Mg3N2 (P63/mmc), +3% biaxial strain in the (0001) plane; DFT-LDA; calculated band gap 1.32 eV [expt.: unstrained Mg3N2 (Ia-3): band gap = 2.8 eV]
BaGaMgPt2 (I-4m2); r2SCAN meta-GGA (remark: metallic, and in good metals electrons carry most of the heat); bulk-to-shear modulus ratio 3.25; vl 3.46 km s⁻¹; shear-wave speed cs 1.62 km s⁻¹; mean sound velocity vm 1.82 km s⁻¹; Debye temperature θD 194 K; κL,min 0.48 W/m·K
In3Mg5 (Fmmm), (110) face, In3Mg5 termination above In3Mg5; r2SCAN meta-GGA; specific surface energy 0.54 J/m²
BiCrO6Te (P-31c), at 300 K; r2SCAN+U; cutoff frequency for 50% of the phonon heat transport 67 1/cm; cutoff frequency for 90% of the phonon heat transport 318 1/cm
Au2Lu2Sn (P4/mbm), (221) face; r2SCAN meta-GGA; work function φ 3.70 eV
AsGdO3 (P63/mmc); HSE06 hybrid DFT; maximum local moment m_max 6.88 μB; saturation magnetization 0.00 T; energy by which FM order is favored over the best competing order -2 meV per magnetic atom
Na3CrO8 (I-42m); DFT (PBEsol) (remark: doubtful); hole effective mass (harmonic mean over directions) 3.198 m0
C22H26Br2CuN2O4 (P-1); r2SCAN+rVV10 shifted to the HSE06 gap; n(589 nm) at 43° from c 1.54; RI at 589 nm (vibration direction 9° from b) 1.87; refractive index at 589 nm in a direction 43° from the a axis 2.00
HfCuGa5 (P4/mmm); r2SCAN meta-GGA; interband imaginary permittivity ε″ at 3 eV 18; interband imaginary permittivity ε″ at 5 eV 8.6
Ga3Hf2Zr3 (P63/mcm); r2SCAN meta-GGA; bulk resistivity times mean free path along the axis where the product is largest 28.7 ×10⁻¹⁶ Ω m²
AlBGa2P4 (Amm2), -1.5% uniaxial strain along [010]; r2SCAN+D4; lowest zone-centre optic mode frequency (negative when imaginary) 87.35 1/cm
CsAlO2 (Fd-3m); r2SCAN meta-GGA; optical dielectric constant 3.08; ionic part of the relative permittivity 8.18; refractive index 1.75; birefringence δ 0.000; reflectance R (hν < Eg) 0.075; electronic polarisability 6.55 Å³ per formula unit